Calculated properties

Ba2Zn3In4Sn (P-4m2) / r²SCAN / plasma frequency ω_p: 4.14 eV / rms Fermi velocity ⟨v_F²⟩^(1/2): 6.77 ×10⁵ m/s / bulk resistivity × electron mean free path: 20.8 ×10⁻¹⁶ Ω m² / lowest Drude plasma frequency: 2.70 eV / ħω_p (max): 4.69 eV / product of bulk resistivity and mean free path (ρ_0λ) along the optimal axis: 16.6 ×10⁻¹⁶ Ω m²
CuFeS4 (P2/m) / r²SCAN / absorption cross section per unit volume of a small sphere in water from 400 to 700 nm: 11 μm²/μm³ / absorption cross section per unit volume of a small sphere in water from 700 to 1350 nm: 7.3 μm²/μm³
K2NiF4-type K2CoF4 (I4/mmm), (001) surface / r²SCAN / E_vac − E_VBM: 3.29 eV
MoCr3Ga2C2 (P3m1) / r²SCAN+SOC / orbital magnetic moment of molybdenum with spins along c: -0.005 Bohr magnetons / Mo orbital moment for magnetization along the a axis: -0.001 Bohr magnetons
C30H26CuN4O4 (P-1, no. 2) / r²SCAN+rVV10 / density of states effective mass for electrons: 12 m_e / effective DOS N_c (T = 300 K): 1e+21 cm^-3 / energy separation to the next conduction band of the same spin: 1.45 eV / energy of the opposite-spin conduction band minimum above the CBM: 1.45 eV / m_h*: 38 m_e / m*_DOS,h: 8.1 m_e
(01-1)-oriented Mn(PO4)F surface (P-1, no. 2), top layer a half-occupied layer of O, then P, a half-occupied layer of O and 2 O / r²SCAN+U / outward relaxation of surface O atoms relative to the slab center: 0.06 Å
ZnGa2Te3S (P1, no. 1) / r²SCAN+rVV10 / modulus of rigidity: 24.3 GPa / Young's modulus (Y): 60.6 GPa / Poisson's ratio: 0.25 / ρ: 5.31 g cm⁻³ / bulk modulus: 39.5 GPa / universal anisotropic index: 1.0
Rh7Sn (Fm-3m, no. 225) / PET-MAD-S 1.6 (machine-learned potential) / lowest zone-center optical phonon frequency (negative if imaginary): 101.4 1/cm
Fe4Nb2O9 (Cc, no. 9) / r²SCAN+U / valence-band effective DOS at room temperature: 1.1e+21 cm^-3 / energy separation to the next valence band of the same spin: 0.00 eV / energy distance to the opposite-spin VBM: 0.02 eV
RhCo2Ag (P3m1, no. 156), Co-site Ni (Ni_Co) (next to 9 Co and 3 Rh), sublattice concentration 1/18 / r²SCAN+rVV10 (remark: doubtful: the cells may differ in a second way, such as a distortion that only some of them made, so their differences needn't come from the stated change) / average DOS within approximately ±0.4 eV of the Fermi level: 0.740 states/eV per atom
barium metaniobate (Pmma, no. 51) / GW (G₀W₀@r²SCAN) / calculated minimum vertical gap between the valence and conduction bands: 4.04 eV / Z_VBM: 0.73 / quasiparticle residue at the bottom of the conduction band: 0.79 / calculated band gap including spin-orbit coupling: 3.42 eV / calculated smallest same-k valence-to-conduction gap with SOC: 4.04 eV [measured: BaNb2O6 (C2221): band gap 3.84 eV (powder, diffuse reflectance)]
chalcopyrite BeGeP2 / r²SCAN / maximum Pockels coefficient r_max: 1.20 pm/V / largest EO figure of merit n³r: 35.4 pm/V / largest n³r divided by the dielectric constant along the field: 3.29 pm/V
Na4LiBiO5 (C2/m, no. 12) / r²SCAN / m_h* along c: 0.72 m_e / m_h* normal to the bc plane: 29 m_e / effective hole mass parallel to b: 47 m_e
(10-11)-oriented Co2Sb3 surface (R-3c, no. 167), 10.5 Å thick layer / HSE / average DOS within approximately ±0.2 eV of the Fermi level: 0.519 states/eV per atom
Au7P10I (P-31m, no. 162), calculated at 600 K / r²SCAN / phononic part of the thermal conductivity: 1.5 W/m-K / lattice thermal conductivity without isotope scattering: 1.5 W/m-K / lattice thermal conductivity at a grain size of 100 nm: 1.2 W/m-K / lattice contribution to the thermal diffusivity: 0.78 mm²/s / isochoric volumetric heat capacity: 1.92 MJ/(m³ K) / heat-capacity-weighted anharmonic linewidth (% of frequency): 4.1
SrRhIrGe2 (I-4m2, no. 119), biaxially strained by +1% in the (110) plane / HSE / average DOS within approximately ±0.2 eV of the Fermi level: 0.192 states/eV per atom